Reported measurements

Measurements on Co (P63/mmc, 2 atoms per cell, X-ray diffraction) yield a unit cell volume of 22.15 Å³.
By experiment, one obtains for C11H8N2S (P21, 44 atoms per cell, 150 K, diffraction) a unit cell volume of 470 Å³.
Measurements on NdS (NaCl type, Fm-3m, 8 atoms per cell) yield a unit cell volume of 184.2 Å³.
Measurements on PuS (Fm-3m, Z = 4) yield a unit cell volume of 169.7 Å³.
Measurements on TmPt (Pnma, 8 atoms per cell, polycrystal, diffraction) yield a unit cell volume of 167.5 Å³.
By experiment, one obtains for Pt2Si (tetragonal, I4/mmm, Z = 2) a unit cell volume of 91.28 Å³.
Measurements on Ba2MnReO6 (Fm-3m, Z = 4) yield a unit cell volume of 547.5 Å³.
Measurements on Mg2Ga (P-62c, Z = 6, diffraction) yield a unit cell volume of 362.6 Å³.
Measurements on CaPo (Fm-3m, 8 atoms per cell, 295 K) yield a unit cell volume of 276.4 Å³.
By experiment, one obtains for C10H8Br2N2Pb (C2/m, Z = 2, 293 K, diffraction) a unit cell volume of 639.9 Å³.
By experiment, one obtains for AcH2 (CaF2 type, Fm-3m, 12 atoms per cell, hydrogen content uncertain, AcH2+x, X-ray diffraction) a unit cell volume of 182.3 Å³.
Measurements on Mg2SiO4 (Pnma, Z = 4, 296 K, diffraction) yield a unit cell volume of 289.5 Å³.
Measurements on Na2Te (Fm-3m, 12 atoms per cell, diffraction) yield a unit cell volume of 389 Å³.
By experiment, one obtains for CuAs12P4S12Cl (P31c, 120 atoms per cell, 123 K, diffraction) a unit cell volume of 3250 Å³.
Measurements on Dy3Sc2Ga3O12 (Ia-3d, 160 atoms per cell, 295 K, powder X-ray diffraction) yield a unit cell volume of 1954 Å³.
By experiment, one obtains for Cs2KMnC6N6 (P21/c, 32 atoms per cell, 10 K, diffraction) a unit cell volume of 693.5 Å³.
By experiment, one obtains for TeO2 (tetragonal, P41212, Z = 4, powder, XRD Rietveld refinement) a unit cell volume of 176.4 Å³.
Measurements on FeGeO3 (C2/c, 40 atoms per cell, diffraction) yield a unit cell volume of 454.4 Å³.
By experiment, one obtains for Rb2Pt3S4 (Fmmm, Z = 4, diffraction) a unit cell volume of 921.3 Å³.
Measurements on Ga2Cu3Se6O18 (P21/c, 58 atoms per cell, 293 K, diffraction) yield a unit cell volume of 758.7 Å³.
Measurements on LiEuS2O8 (Pnn2, Z = 2, diffraction) yield a unit cell volume of 324.2 Å³.
By experiment, one obtains for SrF2 (Fm-3m, 12 atoms per cell) a unit cell volume of 193.1 Å³.
By experiment, one obtains for AlH18C6N2Cl3 (Pnma, Z = 4, 203 K, diffraction) a unit cell volume of 1245 Å³.
By experiment, one obtains for ReH5C2O3 (P21/c, Z = 4, 150 K, diffraction) a unit cell volume of 491 Å³.